C9H6BrClO (P21/c) was studied in r²SCAN+rVV10, where its mean atomic volume equals 11.6 Å3/atom.

LaO<sub>6</sub>V<sub>2</sub> (#12) (+1.5% equibiaxial strain in (010)) was studied in HSE, where its largest local spin magnetic moment μ<sub>spin</sub> equals 0.576 μB.

Within GGA-PBEsol, Mg2Zn3STe4 (R3m) (+1.5% biaxial strain in the (11-20) plane) is found to have a lowest zone-center optical phonon frequency (negative if imaginary) of 28.90 cm^-1.

As measured, YVO4 (I41/a) has a bulk modulus of 138 GPa (powder, high-pressure XRD). scheelite-type yttrium orthovanadate was studied in r²SCAN, where its bulk modulus B equals 155 GPa.

BiF<sub>6</sub>In (#148) was studied in r²SCAN (remark: has imaginary modes), where its phonon ω<sub>min</sub> (imaginary modes negative) equals -16 cm^-1 and its highest lattice vibrational frequency equals 559 cm^-1.

Within HSEsol, Ag2CeN2 (P-3m1) (+2.4% biaxial strain in the (0001) plane) is found to have a calculated minimum vertical band gap of 1.090 eV.

Within GGA-PBEsol, PoSn (#216) is found to have an E<sub>f</sub> of 0.15 eV/atom.

pyrochlore La2Hf2O7 (Fd-3m) was studied in LAK, where its E<sub>f</sub> equals -3.88 eV/atom.

Within r²SCAN, Nb4Ir5In (P4/mmm) is found to have an ε′(633 nm) of 13 and an imaginary part of the dielectric function at 633 nm of 24.

When Sc6ReO12 (R-3) is measured, a = 9.248, c = 8.72 Å (single crystal, single-crystal X-ray diffraction). Sc6ReO12 (R-3) was studied in HSE, where its unit-cell parameter a equals 9.241 Å, its unit cell dimension c equals 8.687 Å, its density equals 5.024 g/cc, its average nearest-neighbor distance equals 1.988 Å and its minimum interatomic distance equals 1.907 Å.

Nb<sub>4</sub>Ni<sub>5</sub>RuTi<sub>2</sub> (#107) was studied in GGA-PBEsol, where its E<sub>f</sub> equals -0.26 eV/atom.

The (001) face of AsSc<sub>5</sub>Se<sub>4</sub> (#71) (terminated by a half-occupied layer of ScSe, with ScSe beneath) was studied in r²SCAN, where its electron work function equals 2.82 eV.